* Al2NiFe (P4/mmm), (100) face, top layer NiAl, then FeAl: r2SCAN meta-GGA work function 4.77 eV
* CuRhZr4 (P4/mmm): r2SCAN meta-GGA energy of formation -0.35 eV/atom
* CaScAu2Si2 (P-6m2): r2SCAN meta-GGA field gradient's asymmetry (Si) 0.00
* ordered ZnTe0.75Se0.25 (P-43m): r²SCAN+rVV10 and r²SCAN hole Frohlich coupling 0.568, hole polaron binding 15 meV, hole polaron mass 0.61 m_e, mean longitudinal polar phonon 27 meV
* HfSc2MgO6 (P-6m2): HSEsol theoretical smallest direct gap 2.122 eV
* Pd2CuSn (P4/mmm): r2SCAN meta-GGA mean Bader basin volume (Pd) 16.7 Å³, mean Bader basin volume (Cu) 12.1 Å³, mean Bader basin volume (Sn) 16.0 Å³
* Sn2Pd2La (P4/nmm): r2SCAN meta-GGA resistivity times mean free path along worst axis 23.7 ×10⁻¹⁶ Ω m²
* Pu3MgK2O12 (P-1): r²SCAN+U volume 17.1 Å³/atom
* GaInAu2Sr (P4/nmm): r2SCAN meta-GGA quadrupole coupling size (In) 5.07 MHz, highest NQR line (In) 0.844 MHz, field gradient Vzz (Ga) -2.08 ×10²¹ V/m², field gradient's asymmetry (Ga) 0.00, quadrupole coupling size (Ga) 8.61 MHz, highest NQR line (Ga) 4.30 MHz
* SnCu2Sb (Amm2): DFT-LDA (remark: doubtful) density of states within about 0.4 eV of the Fermi level 0.416 states/eV per atom
* Ti5Mg2C3 (R-3m): r2SCAN meta-GGA mean Bader charge (Ti) 1.11 e, mean Bader charge (C) -2.22 e
* TaSm6O12 (R-3): r2SCAN meta-GGA (remark: 4f levels left out) theoretical band gap 0.68 eV
* alamosite (lead metasilicate): r²SCAN0 volume 14.8 Å³/atom; vs measured: volume = 14.93 Å³/atom (diffraction)
* copper oxysulfate (Pnnm): r2SCAN meta-GGA hole mass (along c) 13 m_e
* AlBiSbO6 (P-31c): r2SCAN meta-GGA interband ε2 (3 eV) 2.0, interband ε2 (5 eV) 0.78
* Ga5CuNi6 (Cmmm): r2SCAN meta-GGA elastic constant (C44) 105 GPa, elastic constant (C55) 109 GPa, elastic constant (C66) 15.1 GPa
* Cu3Au-type SnNi3: r2SCAN meta-GGA volume 12.5 Å³/atom; vs measured: volume = 13.03 Å³/atom (diffraction)
* Ru2YB2 (Fddd): r2SCAN meta-GGA states at the Fermi level 0.26 per eV per atom
* rhombohedral BFO (R3c): r²SCAN+D4 (remark: in its own antiferromagnetic order) net moment 0.00 μB/atom; vs measured: BiFeO3 (perovskite): saturation moment per atom = 0.01 μB (in a saturating field, 5 K, weak ferromagnetism of canted antiferromagnet, epitaxial film, SQUID magnetometry)
* KTlS (Pnma): optB88-vdW (remark: doubtful: it relaxed to a cell whose proportions differ from the given one's by over 8%) volume 30.1 Å³/atom
* Ga7Pt4Ca3 (C2/m): r2SCAN meta-GGA interband ε2 (0.5 eV) 106, interband ε2 (0.75 eV) 68, interband ε2 (1 eV) 48, interband ε2 (1.25 eV) 33, interband ε2 (1.5 eV) 27, interband ε2 (2 eV) 19
* CuMgAs (P4/nmm), (001) face, top layer Mg, then As, from the bulk band edges: HSE06 hybrid DFT surface ionization energy 3.32 eV
* K3GeO3NH2 (P-1): r2SCAN meta-GGA energy above hull 0.0 meV/atom, cohesive energy 3.80 eV/atom, density 2.86 g/cm³
* Al2SnS4 (Cccm), electrons: HSE06 + spin-orbit coupling highest power factor over relaxation time (with a coefficient of at least 100 microvolt per K, 300 K) 5.0 ×10¹⁰ W/(m K² s)